When K substituting for Ba in Ba2Pt6GaGe in R-3m (1 in 6) is calculated with PET-OMat-S (machine-learned potential), the substitution energy E_sub is 1.71 eV.

When Cr4Ir5V in P4/mmm is calculated with DFT (r2SCAN), the maximum integrated spin magnetization within an atomic sphere is 2.64 μ_B.

When Li2TiV2O6 in C2/m is calculated with r2SCAN+U, the largest atom-resolved magnetic moment is 1.47 μ_B, the magnetization is 0.00 T and the energy advantage of parallel spin alignment over the best alternative arrangement is -25 meV per magnetic atom.

We ran r2SCAN+U on La2CoPtO6 in R-3 and found that its ⟨μ_spin(Co)⟩ including induced moments is 3 μ_B.

When BaFe2AsN2 in P21/m is calculated with DFT (r2SCAN), the mean Bader basin volume V_Bader of Ba is 26.3 Å3, the mean Bader basin volume V_Bader of Fe is 10.7 Å3, the mean Bader basin volume V_Bader of As is 28.1 Å3 and the mean Bader basin volume V_Bader of N is 16.5 Å3.

We ran hybrid DFT (HSE06) on C12H20N2O2 in C2/c and found that its calculated E_g^dir is 4.69 eV.

We ran PET-OMat-S (machine-learned potential) on Al3BN2P2 in Cm (constrained to the Al3BN2As2 lattice) (remark: without LO-TO splitting) and found that its highest phonon wavenumber at q = 0 (without LO–TO splitting) is 710 cm^-1.

We ran isotropic Eliashberg theory in r2SCAN on ThHg3 in P63/mmc and found that its r2SCAN superconducting transition temperature from isotropic Eliashberg theory is 0.4 K.

When CdCsF5Rb2 in Immm (-1.5% biaxial strain parallel to (100)) is calculated with HLE17, the calculated energy gap is 6.28 eV.

When La2PtSi2 in C2/m is calculated with DFT (r2SCAN), the net magnetization is 0.00 μB/atom.

We ran DFT (r2SCAN) on NaSr3RhO6 in R-3c and found that its Sr 4d projected DOS at the Fermi level (states/eV per Sr atom) is 0.037, its Rh 4d projected DOS at the Fermi level (states/eV per Rh atom) is 0.98 and its O 2p projected DOS at the Fermi level (states/eV per O atom) is 0.15.

When Ga3Nb2Pd3 in C222 is calculated with DFT (r2SCAN) (remark: doubtful: the cell and its end members may not have kept one structure), the ΔE_mix vs. I4/mmm NbPd3 and I4/mmm NbGa3 is 96.25 meV atom⁻¹.

When Br6MgPuTl in P-31c is calculated with r2SCAN+U, the magnetization is 0.18 T.

We ran hybrid DFT (HSE06) on GeS4Sr3 in Pmn21 and found that its electronic dielectric constant is 5.06, its n is 2.25, its n_max − n_min is 0.078, its reflectance R (hν < E_g) is 0.148 and its electronic polarizability volume is 28.9 Å³ per formula unit.

When FeRu4Sc3 in P4/mmm is calculated with DFT (r2SCAN) (remark: metallic, and in good metals electrons carry most of the heat), the B/G ratio is 2.31, the longitudinal sound velocity is 5.69 km s⁻¹, the shear sound velocity is 2.98 km s⁻¹, the Debye velocity is 3.33 km s⁻¹, the T_D is 398 K and the minimum phonon thermal conductivity is 1.0 W m-1 K-1.

We ran DFT (r2SCAN) on C2NbTa in C2/m and found that its G is 220 GPa and its elastic modulus is 538 GPa.

We ran DFT (PBEsol) on CoFeNi2 in P42/mmc and found that its mean spin polarization of the phonon-limited electrical conductivity is 95 %, its phonon-limited current spin polarization P, maximized over direction is 95 %, its absolute value of the average spin polarisation of the phonon-limited current is 95 % and its e-ph-limited resistivity at 300 K, minimised over current direction is 2.06 μΩ cm.

We ran r2SCAN+rVV10 on AsFeNbNi in P42/mmc and found that its net magnetization is 0.00 μB/atom.

When C5H9N2O8Sm in C2221 is calculated with hybrid DFT (HSE06) (remark: 4f levels left out), the calculated E_g^dir is 6.44 eV.

When Ru3SiZn2 in Cmmm is calculated with hybrid DFT (HSE06), the lowest zone-center optical phonon frequency (negative if imaginary) is 54.44 cm^-1.

We ran r2SCAN+rVV10 on BrCl3Sr4Te2 in Cm (remark: doubtful) and found that its harmonic average of the effective mass of holes over crystal directions is 0.817 m₀.

As measured, LiNi6Si6 (P6/mmm) has a volume of 12.03 Å³/atom (diffraction). When LiNi6Si6 in P6/mmm is calculated with DFT (r2SCAN), the cell volume per atom is 11.7 A^3/atom.

We ran DFT (r2SCAN) on In2N4SnZn in I-4 and found that its formation energy is -0.08 eV atom⁻¹.

When a (100)-oriented surface of CaNi4Sb2 in P42/mnm (11.3 Å thick) is calculated with PET-OMat-S (machine-learned potential), the specific surface energy is 0.81 J m⁻².